Computed values

| Formula | Symmetry | Method | Volume [Å³ per atom] | experiment |
|---|---|---|---|---|
| MgS<sub>2</sub> | Pa-3 | r2SCAN | 19.0 | - |
| ordered Rb<sub>2</sub>Sr<sub>2</sub>As<sub>0.5</sub>P<sub>0.5</sub>Bi | I4mm | HSE06 | 43.3 | - |
| zabuyelite (Li2CO3) | C2/c | r2SCAN | 9.6 | volume 9.73 Å³/atom (diffraction) |
| Ge5SSe4 | C2/m | r2SCAN | 21.7 | - |
| SrCl2F8 | I422 | r2SCAN | 15.9 | - |
| chalcopyrite AgFeSe2 | I-42d | optB86b-vdW | 23.4 | - |
| HfWSi<sub>2</sub>C<sub>4</sub> | P3m1 | BLYP | 13.0 | - |
| Ca2NiCd3Ga4 | P-4m2 | r2SCAN | 20.9 | - |